tetragonal Rh2FeHf3 (P4/mmm) by r2SCAN -> volume 17 Å^3/atom
LiFe(SO4)(OH) (P21/c) by r2SCAN+U -> magnetization M 0.0 μ_B/atom
cubic Pt2Sr (Fd-3m) by r2SCAN -> Tc with μ* = 0.10 1.9 K, Tc with μ* = 0.16 0.67 K
tetragonal RhRu4Zr5 (P4/mmm) by r2SCAN -> average imaginary part of the interband relative permittivity (800–2500 nm) 35
rhombohedral Pb2LiNaCl6 (R3) by r2SCAN+rVV10 shifted to the HSE06 gap -> direct absorption edge (α = 1 μm⁻¹) 5.22 eV, calculated blueshift of the absorption onset from the bandgap 0.31 eV, direct absorption edge (α = 10 μm⁻¹) 5.23 eV, coefficient of direct absorption for 589 nm light 0.00 per μm, ideal PCE at 0.5 μm absorber thickness (direct transitions only) 0.0 %
orthorhombic Ag11La3 (Immm) by r2SCAN -> formation energy from the elements -0.2 eV/atom
Ca2NiRh3Sb4 (P-4m2) by r2SCAN -> volume 21 Å^3/atom
Ag3Sn (I4/mmm) by r2SCAN -> n(Ag 4d) per atom summed over filled states 9.8, centroid of the occupied Ag 4d PDOS (EF = 0) -5.14 eV, n(Sn 5s) per atom summed over filled states 1.7, centroid of the occupied Sn 5s PDOS (EF = 0) -7.51 eV, n(Sn 5p) per atom summed over filled states 3.2, centroid of the occupied Sn 5p PDOS (EF = 0) -3.35 eV
trigonal Ga2Mn2Se5 (P-3m1) by r2SCAN+rVV10 -> hull distance 19 meV per atom, cohesive energy 3.73 eV/atom, calculated density 5.20 g/cm^3
Lu2Ti0.2Sn1.8O7 (Fd-3m), disordered solid solution by HSE06 -> calculated band-gap energy (incl. SOC) 4.62 eV, calculated band-gap bowing -2.36 eV
monoclinic SnMg3Te4 (P2/c) by r2SCAN+rVV10 -> Te rms displacement from equilibrium along a, ⟨u_a²⟩^(1/2), at 298 K 0.110 Å, square root of the b-axis mean-square displacement of Te at 298 K 0.106 Å, √⟨u_c²⟩ of Te at 298 K 0.111 Å
monoclinic HoPm2Na3Se6 (C2/m) by HSE06 (remark: 4f levels left out) -> calculated E_gap 2.6 eV
orthorhombic AlCaF5 (Immm) by r2SCAN -> hull distance 16 meV per atom, cohesive energy 5.45 eV/atom, calculated density 2.88 g/cm^3
Li2PuSbS4 (P2/m) by r2SCAN -> formation energy from the elements -1.3 eV/atom
P-3m1 CaI2(0001) on R-3m Bi2Te3(0001) by r2SCAN+rVV10 with HSE06 band edges -> valence band offset Ev(CaI2) − Ev(Bi2Te3) -1.50 eV, conduction band offset Ec(CaI2) − Ec(Bi2Te3) 2.52 eV
Ga3AlN3As (P3m1), +2.4% shear strain between [1-100] and [11-20] by r2SCAN -> frequency of the lowest Γ-point optical mode (negative values denote imaginary frequencies) 62.74 cm^-1
tetragonal Zn3Au4Ca2Ge (P-4m2) by r2SCAN -> volume 20 Å^3/atom
cubic NbCrRa2O6 (Fm-3m) by HSE06 -> largest sphere-integrated Cr moment magnitude 2.51 Bohr magnetons
rhombohedral ULaO4 (R-3m) by r2SCAN+U -> electron effective mass m* 15.00 m0
monoclinic ZrPbRb2Se4 (P2/m) by r2SCAN+rVV10 -> volume 30 Å^3/atom
triclinic AlZn3LiO8H8Br4Cl2 (P1) by HSE06 -> calculated E_gap 2.7 eV
orthorhombic Ba5Sb4 (Cmce) by r2SCAN + SOC (remark: The undoped crystal's own electrons and holes change the coefficient by 10 μV/K or more up to 10¹⁹ per cm³ at 600 K and up to 10²⁰ at 900 K, and the second set's often at heavier doping and lower temperature too. Those values hang on the gap, and on giving electrons and holes the same relaxation time. r2SCAN usually makes a gap too narrow. HSE06 gives these bands a gap of 0.69 eV) -> thermoelectric power of the undoped crystal parallel to the a axis at 300 K 312 μV/K, thermoelectric power of the undoped crystal parallel to the a axis at 600 K 191 μV/K, thermoelectric power of the undoped crystal parallel to the a axis at 900 K 189 μV/K, thermopower S (undoped, b direction, 300 K) 240 μV/K, thermopower S (undoped, b direction, 600 K) 75 μV/K, thermopower S (undoped, b direction, 900 K) 1 μV/K
orthorhombic Ga2RhSc (Cmcm) by r2SCAN -> Ga-site Vzz 4.86 ×10²¹ V/m², quadrupole asymmetry parameter for gallium 0.04, Ga NQCC (absolute value) 20.1 MHz, highest nuclear quadrupole resonance frequency of gallium 10.1 MHz
tetragonal Ga3CuY (I4mm) by r2SCAN -> compression modulus 95 GPa
orthorhombic Y3O4Br (Cmcm) by r2SCAN -> compression modulus 112 GPa
full-Heusler SnTiRu2, conduction electrons by r2SCAN + SOC (remark: The undoped crystal's own electrons and holes change the coefficient by 10 μV/K or more up to 10¹⁹ per cm³ at 300 K, up to 10²⁰ at 600 K and up to 10²¹ at 900 K, and the second set's often at heavier doping and lower temperature too. Those values, of which some even have their sign reversed, hang on the gap, and on giving electrons and holes the same relaxation time. HSE06 gives these bands a gap of 0.66 eV) -> thermopower at 300 K for a doping level of 1e+18 cm⁻³ 122 μV/K, thermopower at 300 K for a doping level of 1e+19 cm⁻³ -232 μV/K, thermopower at 300 K for a doping level of 1e+20 cm⁻³ -306 μV/K, thermopower at 300 K for a doping level of 1e+21 cm⁻³ -138 μV/K
monoclinic C4S2F12 (P21/c), (100) face by r2SCAN+D4 -> surface formation energy 0.1 J/m2
K3RbBeP2 (R3m) by r2SCAN+D3(BJ)-ATM -> εs 8
monoclinic AlNa3F6 (P21/c) by HSE06 -> lattice parameter a 5.407 Å, cell length b 5.617 Å, c-axis length 9.471 Å, beta 124.65 ° [lab value: a = 5.414 Å (monoclinic alpha phase, 295 K, P21/n setting, diffraction, on the paper's own axes)]
C6H5NO7PbS (P-1), electrons by r2SCAN + SOC (remark: The electrons are so heavy that they may hop rather than move in bands, which the calculation assumes) -> thermopower at 600 K for a doping level of 1e+18 cm⁻³ -742 μV/K, thermopower at 600 K for a doping level of 1e+19 cm⁻³ -544 μV/K, thermopower at 600 K for a doping level of 1e+20 cm⁻³ -345 μV/K, thermopower at 600 K for a doping level of 1e+21 cm⁻³ -143 μV/K
ScAl3(100) on a tetragonal GeO2(100) substrate by r2SCAN+rVV10 -> shortest distance across the interface 1.77 Å, interfacial dipole shift -1.79 eV
monoclinic Mo5GdO8 (P21/c) by r2SCAN+U -> formation energy from the elements -2.0 eV/atom